1. chromatite (calcium chromate(VI)), substitutional N on the O site (N$_\text{O}$): r2SCAN with HSE06 band edges emission bandwidth at 300 K for electron capture by a center of charge 0 0.53 eV
2. Sc$_{6}$FeAs$_{2}$ (0001) surface (space group P$\bar{6}$2m), outermost layer Sc$_{3}$As$_{2}$, subsurface Sc$_{3}$Fe: r2SCAN vacuum work function 3.16 eV
3. Mg$_{2}$PtGaO$_{6}$ (space group R3): r2SCAN rigidity modulus 82.9 GPa, tensile modulus 217 GPa, Poisson's ratio 0.31, density 6.66 g/cc, bulk modulus 190 GPa, Ranganathan–Ostoja-Starzewski anisotropy index 0.18
4. orthorhombic MgSiN2 (space group Pna21), Yb on Mg's site: r2SCAN with HSE06 band edges emission bandwidth at 300 K for electron capture by a center of charge +1 0.53 eV
5. Sr$_{2}$CaIn$_{2}$Bi$_{4}$ (space group C2/m): r2SCAN+rVV10 perceptual lightness L* 72, a* coordinate in CIELAB color space 1, CIELAB b* -7, chroma C* 7
6. antifluorite dilithium oxide, single point on the r2SCAN geometry: G0W0 from HSE06 calculated VBM–CBM gap 8.64 eV; vs lab value: band gap 8.0 eV (single crystal)
7. BaPtAl$_{3}$ (space group I4mm), at the lattice parameters of BaPtSi$_{3}$: r2SCAN mean NN distance 2.621 Å, average distance from the Al site to its first coordination shell 2.590 Å
8. orthorhombic MgGeN2 (space group Pna21), Sb on Ge's site, in the growth that favours it most: r2SCAN with HSE06 band edges midgap formation energy 2.04 eV
9. SrAg$_{2}$Se$_{2}$ (space group P$\bar{3}$m1): r2SCAN + spin-orbit coupling split-off energy Δ$_{so}$ 0.22 eV, valence-band spin splitting Δ$_{v}$ 0.00 meV, valence-band linear Rashba/Dresselhaus spin-splitting coefficient 0.00 eV Å, spin splitting of the conduction band 0.00 meV, conduction-band spin-splitting coefficient α 0.00 eV Å
10. Ni$_{2}$CoAl$_{4}$ (space group R$\bar{3}$m): PBEsol (remark: without LO-TO splitting) highest-frequency Γ mode without LO–TO splitting 329 1/cm
11. Li$_{2}$AgSn (space group F$\bar{4}$3m): LDA density of states within about 0.2 eV of the Fermi energy 0.251 states/eV per atom, average Fermi velocity 10.46 10⁵ m/s
12. delafossite copper indium oxide (space group R$\bar{3}$m): SevenNet-l3i5+D3(BJ) (machine-learned potential) minimum optical phonon frequency ω$_{min}$ at the Γ point (imaginary modes negative) 120.3 1/cm
13. orthorhombic stannous selenide (space group Pnma): PBE heat of formation -0.44 eV per atom; vs lab value: formation enthalpy -83.27 kJ/mol, or -0.4315 eV/atom (298 K, Knudsen effusion mass spectrometry)
14. Au$_{8}$GeS$_{6}$ (space group Pna2$_{1}$): r2SCAN calculated minimum direct band gap 1.32 eV
15. NbCuGa (space group P21/m): r2SCAN DOS at the Fermi level 0.40 per eV per atom
16. TaV$_{5}$Ir$_{2}$ (space group P$\bar{4}$m2): r2SCAN DOS at the Fermi level 0.47 per eV per atom
17. lacunar spinel GaV$_{4}$S$_{8}$ (space group F$\bar{4}$3m): r2SCAN NN Ga–S separation 2.28 Å, NN V–S separation 2.30 Å
18. Ca2RuPt3Si4 (space group P-4m2), neutral Ca-on-Si antisite (site 2 of 3), 40-atom cell, from the pure elements: r2SCAN defect formation energy 0.69 eV
19. Ba3Sn2P4 (space group P21/c), Ge on P's site, site 4e at 0.47 0.07 0.28: r2SCAN+rVV10 with HSE06 band edges number of unpaired spins in charge state +1 0.00, number of unpaired spins in charge state 0 1, number of unpaired spins in charge state -1 0.00
20. LaO$_{2}$ (space group P$\bar{1}$): r2SCAN saturation magnetization 0.079 T
21. NbSiP (space group I4/mmm): r2SCAN ρλ along the worst axis 19.0 ×10⁻¹⁶ Ω m²
22. Cr2Co3Ir3 (space group Amm2): r2SCAN chromium 3d density of states at the Fermi energy per eV per chromium atom 0.84, cobalt 3d density of states at the Fermi energy per eV per cobalt atom 0.83, iridium 5d density of states at the Fermi energy per eV per iridium atom 0.58
23. CaCu2Se2 (space group P-3m1): LDA electron effective mass m* 0.11 m₀
24. TlCu$_{3}$Se$_{2}$ (space group C2/m): r2SCAN shifted to the HSE06 gap zero-frequency electronic refractive index 3.50, high-frequency dielectric constant 12.3, real part of the complex refractive index at 589 nm 4.04, birefringence Δn at long wavelengths 0.203, Δn at 589 nm 0.359, direct optical absorption onset E$_{onset}$ at 1 μm⁻¹ 1.09 eV
25. BaMg$_{5}$Al$_{2}$ (space group Immm), substitutional Sr on the Ba site (Sr$_\text{Ba}$), x_Sr = 25%: PBEsol density of states within about 0.4 eV of the Fermi energy 0.431 states/eV per atom
26. aluminium antimonate (AlSbO$_{4}$) (space group I4$_{1}$md), T/K = 300: r2SCAN intragrain lattice thermal conductivity along a for a grain size of 100 nm 14 W/m·K, lattice thermal conductivity κ$_{L}$ of an individual 100 nm crystallite along the b axis 14 W/m·K, κ$_{L}$ along c in a single 100 nm grain 16 W/m·K
27. Hf$_{2}$NiC (space group Cmcm): r2SCAN imaginary dielectric function ε$_{2}$ (interband only) at 3 eV 14, imaginary dielectric function ε$_{2}$ (interband only) at 5 eV 9.2
28. Y$_{3}$Ir$_{2}$AuIn$_{3}$ (space group P$\bar{6}$2m): r2SCAN bulk elastic modulus 109 GPa
29. CaBi$_{4}$Si$_{3}$O$_{13}$ (space group P6$_{3}$): r2SCAN electron effective mass m* 2.40 m₀
30. K3LiMg2Cl8 (space group P-3m1): r2SCAN+rVV10 shifted to the HSE06 gap n$_{o}$(589 nm) 1.60, n$_{c}$(589 nm) 1.62
31. Al2CTe (space group I-42d): HSE06 calculated minimum direct band gap 1.40 eV, calculated E$_{g}$^SOC 1.26 eV, calculated lowest direct bandgap including spin-orbit interaction 1.26 eV
32. Sr$_{2}$LaAg$_{2}$ (space group P4/mbm): r2SCAN magnitude of the La quadrupole coupling constant 15.9 MHz, frequency of the uppermost La NQR line 3.41 MHz, principal EFG component V$_{zz}$ at the Ag site -3.85 ×10²¹ V/m², η$_{Q}$(Ag) 0.09